Simulation summary

1. Ag3AsSe4 [I-42m]: r²SCAN+rVV10 lightness (L*) 59, CIE a* -2, yellowness (b*) -7, CIELAB chroma 7
2. CaSc2TiO6 [R3], Sc-on-Ca antisite: r²SCAN with HSE06 band edges (remark: further charges may be stable; Its formation energy is below zero at every Fermi level, so either the crystal takes up this defect in bulk, or a competing phase that would limit it isn't listed) ZPL position for hole capture by a center of charge 0 4.10 eV, Franck–Condon relaxation energy on hole trapping by the 0 charge state 0.94 eV, average vibrational quantum for hole capture by a center of charge 0 71 meV, lower bound on the electron–phonon coupling strength (Huang–Rhys S) for hole capture at defect charge 0 13.3, classical nonradiative hole-trapping barrier (defect charge 0 before capture) 2.65 eV, vertical emission energy for radiative hole capture by the 0 state 3.16 eV
3. SrPdIn4 [Cmcm], dilute Pt solute: r2SCAN meta-GGA (remark: it replaces Pd) dissolution energy at saturation 0.01 eV, solute misfit volume -0.5 Å³ per solute atom
4. 4H-silicon carbide, B–Mg complex (B(Si)–Mg(Si)): HSE06 hybrid DFT (remark: B_Si–Mg_Si can rearrange into a lower defect) Eb for (B(Si)-Mg(Si))• formed from B(Si)× + Mg(Si)• (positive = bound) 0.74 eV, Eb for (B(Si)-Mg(Si))× formed from B(Si)′ + Mg(Si)• (positive = bound) 0.72 eV, Eb for (B(Si)-Mg(Si))′ formed from B(Si)′ + Mg(Si)× (positive = bound) 0.38 eV, Eb for (B(Si)-Mg(Si))′′ formed from B(Si)′ + Mg(Si)′ (positive = bound) 0.02 eV, Eb for (B(Si)-Mg(Si))′′′ formed from B(Si)′ + Mg(Si)′′ (positive = bound) -0.91 eV
5. Sm2Ti2O5S2 [I4/mmm], Ti-on-Sm antisite: r²SCAN with HSE06 band edges (remark: further charges may be stable; 4f levels left out) ε(0/+1) − Ev 1.56 eV
6. LiSmGe2 [Pnma]: r2SCAN meta-GGA volume 20.1 Å³ per atom; vs expt.: volume = 19.92 Å³/atom (200 K, diffraction)
7. Sr2Sn2Bi [P4/mbm]: r²SCAN+rVV10 density of states at the Fermi energy 0.26 per eV per atom
8. Te2As2S [R-3m], sheet, thickness of 3 layers: r²SCAN+D3(BJ) surface electron affinity χ 3.99 eV
9. MgCd4S5 [R3m], N incorporated on the S sublattice, at (0, 0, 0.35), Wyckoff 3a: r²SCAN+rVV10 with HSE06 band edges (remark: further charges may be stable) emission bandwidth at 300 K for electron capture by a center of charge 0 0.43 eV
10. ZnSc2F8 [C2/m]: r2SCAN meta-GGA electron Fröhlich coupling constant 9.85, average LO phonon energy 60 meV
11. Mg2Ni2AgZn5 [P4/mbm]: r2SCAN meta-GGA Ni quadrupolar coupling constant CQ (absolute value) 4.24 MHz, highest zero-field quadrupole resonance frequency of the Ni nuclei 2.23 MHz, Vzz at the Ag nucleus -1.30 ×10²¹ V/m², silver electric field gradient (EFG) asymmetry parameter 0.00
12. Sr2HfMoO6 [Fm-3m], on the lattice of Ba2HfMoO6: AM05 (remark: doubtful: the cells may be in different spin or electronic states, so their differences needn't come from the stated change) net magnetization 0.14 Bohr magnetons per atom
13. amorphous In76Sn17Hf7 oxide: r²SCAN+rVV10 (remark: a learned potential made the glass) k_min(300 K) in the Cahill-Pohl model 0.87 W m-1 K-1, Cahill–Pohl κ_min(T → ∞) 0.96 W m-1 K-1, vL 4.84 km s⁻¹, transverse sound velocity vt 2.40 km s⁻¹
14. BaSrCdAs2 [Cmc21]: r²SCAN + SOC r2SCAN band gap with spin-orbit coupling 0.96 eV
15. silver thioarsenate (Ag3AsS4) [Pmn2_1], P incorporated on the S sublattice, on the 4b lattice site at 0.23, 0.66, 0.58: r²SCAN with HSE06 band edges (remark: further charges may be stable) ZPL position for hole capture by a center of charge -1 0.98 eV, Franck–Condon relaxation energy on hole trapping by the -1 charge state 0.20 eV, average vibrational quantum for hole capture by a center of charge -1 25 meV, lower bound on the electron–phonon coupling strength (Huang–Rhys S) for hole capture at defect charge -1 7.7, classical nonradiative hole-trapping barrier (defect charge -1 before capture) 0.79 eV, vertical emission energy for radiative hole capture by the -1 state 0.79 eV
16. Bi3SeS3(001) slab [P2_1/m], outermost layer Bi, subsurface 2 S: r²SCAN+rVV10 work function φ 4.33 eV
17. CoMnCr2O6 [R3]: r²SCAN+U formation energy from the elements -2.01 eV/atom
18. Ti3NiAl3Si2 [P-62m]: r2SCAN meta-GGA N_3d(EF) of Ti in states/(eV·Ti atom) 1.42, N_3d(EF) of Ni in states/(eV·Ni atom) 0.55, N_3p(EF) of Al in states/(eV·Al atom) 0.19, N_3p(EF) of Si in states/(eV·Si atom) 0.12
19. Cu5Sn2 [R-3m]: r2SCAN meta-GGA ρ_calc 8.52 g/cc, cohesion energy 3.61 eV/atom, total DOS at the Fermi energy 0.342 per eV per atom
20. Mn2Ni3Ge [R-3m]: r2SCAN meta-GGA elastic stiffness C11 261 GPa, elastic stiffness C12 79.0 GPa, elastic stiffness C13 99.4 GPa, elastic stiffness C33 326 GPa, elastic stiffness C44 85.2 GPa, elastic stiffness C14 13.0 GPa
21. C17H19NO2S [Cc]: r²SCAN+rVV10 Vzz at the N nucleus -3.53 ×10²¹ V/m², nitrogen electric field gradient (EFG) asymmetry parameter 0.75, N quadrupolar coupling constant CQ (absolute value) 1.74 MHz, highest zero-field quadrupole resonance frequency of the N nuclei 1.63 MHz, Vzz at the S nucleus 17.7 ×10²¹ V/m², sulfur electric field gradient (EFG) asymmetry parameter 0.82
22. Ba2BiFeO6 [Fm-3m]: r²SCAN+U E above hull 0.0 meV per atom, ρ_calc 7.47 g/cc, formation enthalpy with spin-orbit coupling -2.131 eV/atom
23. CsPtGa4Ge2 [P4/mmm]: r2SCAN meta-GGA formation energy from the elements -0.31 eV/atom
24. melilite-type Sr2MgGe2O7, vacant O site, growth environment most conducive to this defect, lattice site 2c (0, 0.5, 0.82): r²SCAN with HSE06 band edges (remark: further charges may be stable) formation energy with the Fermi level at midgap 0.61 eV